DFT results

CaPdIn (Pnma) / r2SCAN / shear modulus 25 GPa / Young's modulus 66 GPa
Pb3Bi2S6 (C2/m) / r2SCAN+rVV10 / shear modulus 23 GPa / Young's modulus 60 GPa
PtIn10S10 (Pbam) / r2SCAN+rVV10 / calculated least direct gap 0.15 eV / calculated band gap with spin-orbit coupling 0.14 eV
Ti3Sn2C2 (R-3m) / r2SCAN / bulk modulus 141 GPa
Tl3LaPu2S6 (C2/m) / r2SCAN+rVV10 / electrons per atom (filled shells, Pu 6d) 2.0 / electrons per atom (filled shells, Pu 5f) 5.3 / band centre from the valence band top (filled shells, Pu 5f) -0.58 eV / electrons per atom (filled shells, S 3p) 4.6 / band centre from the valence band top (filled shells, S 3p) -2.75 eV
SrFe2Ga9 (P6/mmm) / r2SCAN / plasma frequency 2.40 eV / rms Fermi velocity 5.66 ×10⁵ m/s / resistivity times mean free path 52.7 ×10⁻¹⁶ Ω m² / lowest plasma frequency 2.25 eV / highest plasma frequency 2.68 eV / resistivity times mean free path along best axis 33.1 ×10⁻¹⁶ Ω m²
dibarium trisilicate (Ba2Si3O8) (P21/c), gap: HSE06, wavelength: 589, thickness: 500 / an independent-particle absorption spectrum (r2SCAN, shifted to HSE06's gap) / calculated height of the onset of absorption above the band gap 0.64 eV / refractive index at 589 nm 1.63 / birefringence at 589 nm 0.022 [experiment: refractive index = 1.617 (powder, at 656 nm, least principal value, immersion)]
SrSmAlO4 (I4mm) / r2SCAN / distance to the next valence band 0.03 eV
Rb2AsBr5 (I4mm) / r2SCAN / volume 37.0 Å³ per atom
Na3SnSb3 (P21/c) / r2SCAN+rVV10 / volume 33.7 Å³ per atom
Tb3Ga2 (I4/mcm) / r2SCAN / mean Bader basin volume (Tb) 20.6 Å³ / mean Bader basin volume (Ga) 32.2 Å³
C10H8Cl2N2S2Si (P-1) / r2SCAN+rVV10 / field gradient Vzz (Si) -1.80 ×10²¹ V/m² / field gradient's asymmetry (Si) 0.21